HgUO4 (Cmmm) by r2SCAN+rVV10 -> atomic volume 15.1 Å3/atom
Rh4Al3Zn (Im-3m) by PBEsol -> polycrystalline longitudinal sound velocity 6.402 km s⁻¹, speed of sound (shear waves, polycrystal) 3.575 km s⁻¹, elastic Debye temperature θD 502.5 K
RbAlO2 (Pna21) by PBE -> volumetric mass density 3.72 g cm⁻³, energy relative to competing phases -146 meV per atom, energy of cohesion 5.12 eV atom⁻¹
MnTi3O6 (C2/c) by r2SCAN+U -> largest atom-resolved magnetic moment 4.18 Bohr magnetons, μ0M 0.00 T, magnetic energy difference ΔE = E_other − EFM (lowest-energy other order) -5 meV per magnetic atom
EuNiGa4 (Cmcm) by r2SCAN -> atomic volume 17.5 Å3/atom
α-AlF3, -3% biaxial strain parallel to (0001) by PBEsol -> lowest q = 0 optical phonon frequency ν_opt (minus sign if imaginary) 135.8 cm-1, direction-averaged lattice contribution to the thermal conductivity at 300 K 19.61 W/mK, lattice thermal conductivity perpendicular to the c axis at 300 K 16.86 W/mK, c-axis lattice thermal conductivity at 300 K 25.12 W/mK, lattice thermal conductivity (κxx + κyy + κzz)/3 at 300 K with one isotope per element 19.61 W/mK; vs experimental value: AlF3 (phase not stated): thermal conductivity 0.31 W/(m K) (cross-plane, 0.194-0.544 um film on sapphire)
BeSO4 (I-4), -1% biaxial strain in the (001) plane by PBEsol -> computed Eg (direct) 7.239 eV
beta-CoAl, +2.25% uniaxial deformation along [110], cell otherwise fixed by PBE (remark: without LO-TO splitting) -> highest Γ-point phonon frequency 333 cm-1
α-NaAlH4 by PBE -> enthalpy of formation -0.14 eV atom⁻¹; vs experimental value: formation enthalpy -115.5 kJ/mol (298 K)
GdRh3B2 (P6/mmm) by r2SCAN -> magnetization M 1.22 Bohr magnetons per atom; vs experimental value: saturation moment per atom 1.283 μB
ordered Ga0.5Al0.5Sb (P-4m2), +2.4% biaxial strain parallel to (001) by r2SCAN -> cell length a 4.465 Å, unit-cell parameter c 6.011 Å, volumetric mass density 4.716 g cm⁻³, mean nearest-neighbour (NN) spacing 2.690 Å, minimum first-shell distance around Ga 2.689 Å, largest Ga–ligand distance in the first coordination shell 2.689 Å
ordered Ta0.5Nb0.5C (R-3m) by r2SCAN -> width of the hyperbolic energy window 0.00 eV, chroma √(a*² + b*²) 21, CIELAB lightness 75, a* 5, CIELAB yellow-blue coordinate b* 20, minimum principal-axis plasma energy ħω_p,min 6.83 eV
Mo3Ni2Si10 (I4/mmm) by PET-OMat-S (machine-learned potential) -> compression modulus 162 GPa
K2PdP2 (Cmcm) by HSE06 -> computed minimum vertical gap between the valence and conduction bands 1.88 eV
ZrTi2NbN4 (P4mm) by r2SCAN -> atomic volume 10.5 Å3/atom
Ba3Re2O7 (I4/mmm) by r2SCAN+rVV10 -> computed minimum vertical gap between the valence and conduction bands 1.56 eV
BaMn2Sn2 (I4/mmm) by r2SCAN+rVV10 -> largest atom-resolved magnetic moment 4.12 Bohr magnetons, μ0M 0.00 T, absolute value of the spin polarization at EF 0.0 %, magnetic energy difference ΔE = E_other − EFM (lowest-energy other order) -100 meV per magnetic atom
Ruddlesden–Popper Cs2PbI2Cl2 by HSE06 -> computed minimum vertical gap between the valence and conduction bands 3.10 eV; vs experimental value: optical gap 3.01 eV (diffuse reflectance)
RbBa2PdH5 (I4/mcm) by r2SCAN -> atomic volume 19.1 Å3/atom
Bi2O2S (Pnnm) by r2SCAN+rVV10 -> total (electronic + ionic) dielectric constant 215.9
RbTaOCl4 (P4) by r2SCAN+rVV10 -> maximum electromechanical coupling coefficient k_t² 43.6 %, largest d33 over all crystal orientations 29.0 pC/N, highest longitudinal piezoelectric stress constant 2.37 C m⁻², maximum effective transverse piezoelectric coefficient e31,f 0.52 C m⁻², g33,max 189.4 mV m/N, max. harvester FoM e31,f²/ε 3.7 GPa
YbHCl (P4/nmm) by r2SCAN -> volumetric mass density 7.17 g cm⁻³, energy relative to competing phases -28 meV per atom, energy of cohesion 3.58 eV atom⁻¹; vs experimental value: density 6.875 g/cm³ (PbFCl type (matlockite), single crystal, X-ray density, single-crystal X-ray diffraction)
zinc-blende AlP by GW (G0W0@LDA) -> computed band-gap energy 2.45 eV; vs experimental value: band gap 2.43 eV (zinc blende, 298 K)
PbMo6S8 Chevrel phase by r2SCAN, from the Fermi surface -> mean plasma frequency 1.21 eV
RbLaFe4As4 (P4/mmm) by r2SCAN -> volumetric mass density 5.95 g cm⁻³, energy of cohesion 4.04 eV atom⁻¹, DOS(EF) 0.29 per eV per atom
LiPd2GaO6 (P-31m) by r2SCAN -> volumetric mass density 5.32 g cm⁻³, energy of cohesion 4.06 eV atom⁻¹
ordered In0.5Al0.5Sb (P3m1), -0.75% uniaxial deformation along [11-20] by HSE06@PBE -> computed Eg (direct) 0.965 eV
Be2P2Se6 (R-3) by r2SCAN+rVV10 -> smallest splitting between the lowest and next conduction bands near the conduction band minimum 0.27 eV, closest approach in energy of the top valence band to the next lower band around the VBM 0.47 eV
Cd2STe (P-4m2) by PBEsol -> atomic volume 29.3 Å3/atom
ScPt2Si2 (P4/nmm) by r2SCAN -> G 51.2 GPa, modulus of elasticity 140 GPa
TiNbRu2 (P4/mmm) by PBEsol -> electronic DOS in a window of about ±0.2 eV centered on the Fermi energy 0.753 states/eV per atom, Fermi velocity averaged over the Fermi surface 3.537 10⁵ m/s, GH 91.72 GPa, VRH Young's modulus 244.6 GPa, c11 383.9 GPa, c12 158.9 GPa
HfZr2N3 (P-3m1) by PBEsol (remark: without LO-TO splitting) -> highest Γ-point phonon frequency 528 cm-1